Simulation summary

## Al2Ca3N4 (space group P2_12_12_1)
r²SCAN results
shear elastic modulus: 75.9 GPa
elastic modulus (E): 187 GPa
Poisson's ratio: 0.23
mass density: 3.12 g/cc
modulus of hydrostatic compression: 117 GPa
A^U: 0.15
experimental value: Al2Ca3N4 (monoclinic, second polymorph): density 3.166 g/cm³ (single crystal, calculated from X-ray cell)

## AlBe2NaO4 (space group R-3m)
r²SCAN results
shear elastic modulus: 133 GPa
elastic modulus (E): 320 GPa

## In2RhBa6 (space group P2_1/c)
r²SCAN results
shear elastic modulus: 7.1 GPa
elastic modulus (E): 18.3 GPa
Poisson's ratio: 0.29
mass density: 4.58 g/cc
modulus of hydrostatic compression: 14.0 GPa
A^U: 0.89

## ordered CuTe0.5S0.5 (space group P-4m2)
r²SCAN results
shear elastic modulus: 19 GPa
elastic modulus (E): 53 GPa

## Cr3CoNiSiC (space group F-43m)
r²SCAN results
shear elastic modulus: 122 GPa
elastic modulus (E): 302 GPa

## LuZrGa4 (space group I-4m2)
r²SCAN results
shear elastic modulus: 63 GPa
elastic modulus (E): 152 GPa

## AlCoMg30O32 (space group P4/mmm)
r²SCAN+U results
shear elastic modulus: 131 GPa
elastic modulus (E): 313 GPa

## RuLuBa2O6 (space group Fm-3m)
r²SCAN results
shear elastic modulus: 92.3 GPa
elastic modulus (E): 231 GPa
Poisson's ratio: 0.25
mass density: 7.56 g/cc
modulus of hydrostatic compression: 154 GPa
A^U: 0.18

## ScAuIn (space group P-62m)
r²SCAN results
shear elastic modulus: 55.0 GPa
elastic modulus (E): 140 GPa
Poisson's ratio: 0.28
mass density: 9.68 g/cc
modulus of hydrostatic compression: 103 GPa
A^U: 0.39

## Pd3NaH2 (space group Cmmm)
LDA results
shear elastic modulus: 47 GPa
elastic modulus (E): 127 GPa

## Ir6RhMn2 (space group C2/m)
r²SCAN results
shear elastic modulus: 164 GPa
elastic modulus (E): 411 GPa
Poisson's ratio: 0.25
mass density: 18 g/cc
modulus of hydrostatic compression: 274 GPa
A^U: 0.30

## Cr3TaSe8 (space group P63/mmc)
r²SCAN results
shear elastic modulus: 17 GPa
elastic modulus (E): 42 GPa

## Hg2P2Se6 (space group C2/c)
r²SCAN+rVV10 results
shear elastic modulus: 13.3 GPa
elastic modulus (E): 34.1 GPa
Poisson's ratio: 0.28
mass density: 6.11 g/cc
modulus of hydrostatic compression: 23.2 GPa
A^U: 2.5
experimental value: density 6.15 g/cm³ (monoclinic, calculated from X-ray cell), bulk modulus 29.7 GPa (synchrotron powder XRD in a diamond anvil cell at room temperature)

## Bi2Pd9Sc (space group P4/mmm)
r²SCAN results
shear elastic modulus: 49.4 GPa
elastic modulus (E): 133 GPa
Poisson's ratio: 0.35
mass density: 11.8 g/cc
modulus of hydrostatic compression: 147 GPa
A^U: 0.14

## SrPdAuSi2 (space group I-4m2)
r²SCAN results
shear elastic modulus: 47.6 GPa
elastic modulus (E): 124 GPa
Poisson's ratio: 0.30
mass density: 7.77 g/cc
modulus of hydrostatic compression: 101 GPa
A^U: 0.29

## Au3Tm (space group Pmmn)
r²SCAN results
shear elastic modulus: 34.4 GPa
elastic modulus (E): 94.3 GPa
Poisson's ratio: 0.37
mass density: 16.5 g/cc
modulus of hydrostatic compression: 121 GPa
A^U: 0.56

## MnCrB4 (space group P6/mmm)
r²SCAN results
shear elastic modulus: 176 GPa
elastic modulus (E): 413 GPa
Poisson's ratio: 0.17
mass density: 5.28 g/cc
modulus of hydrostatic compression: 199 GPa
A^U: 0.46

## Mo5Sb4 (space group I4/m)
r²SCAN results
shear elastic modulus: 60.8 GPa
elastic modulus (E): 156 GPa
Poisson's ratio: 0.28
mass density: 9.01 g/cc
modulus of hydrostatic compression: 119 GPa
A^U: 1.2

## Ga2Mg2Te5 (space group P-3m1)
r²SCAN+rVV10 results
shear elastic modulus: 18.2 GPa
elastic modulus (E): 46.1 GPa
Poisson's ratio: 0.26
mass density: 5.14 g/cc
modulus of hydrostatic compression: 31.3 GPa
A^U: 0.51

## aluminum antimonate (space group Cmmm)
r²SCAN results
shear elastic modulus: 135 GPa
elastic modulus (E): 337 GPa
Poisson's ratio: 0.25
mass density: 5.77 g/cc
modulus of hydrostatic compression: 220 GPa
A^U: 1.1

## RbC6O2Br4 (space group P2_12_12_1)
r²SCAN results
shear elastic modulus: 4.0 GPa
elastic modulus (E): 10.6 GPa
Poisson's ratio: 0.30
mass density: 3.13 g/cc
modulus of hydrostatic compression: 8.1 GPa
A^U: 1.5

## Zr3Ba4S10 (space group I4/mmm)
r²SCAN+rVV10 results
shear elastic modulus: 36.2 GPa
elastic modulus (E): 92.7 GPa
Poisson's ratio: 0.28
mass density: 4.27 g/cc
modulus of hydrostatic compression: 69.8 GPa
A^U: 0.55

## Ti4FeMgO10 (space group Amm2)
r²SCAN+U results
shear elastic modulus: 72 GPa
elastic modulus (E): 191 GPa

## Cu8Sb (space group I4/mmm)
r²SCAN results
shear elastic modulus: 40.8 GPa
elastic modulus (E): 112 GPa
Poisson's ratio: 0.37
mass density: 9.16 g/cc
modulus of hydrostatic compression: 141 GPa
A^U: 1.7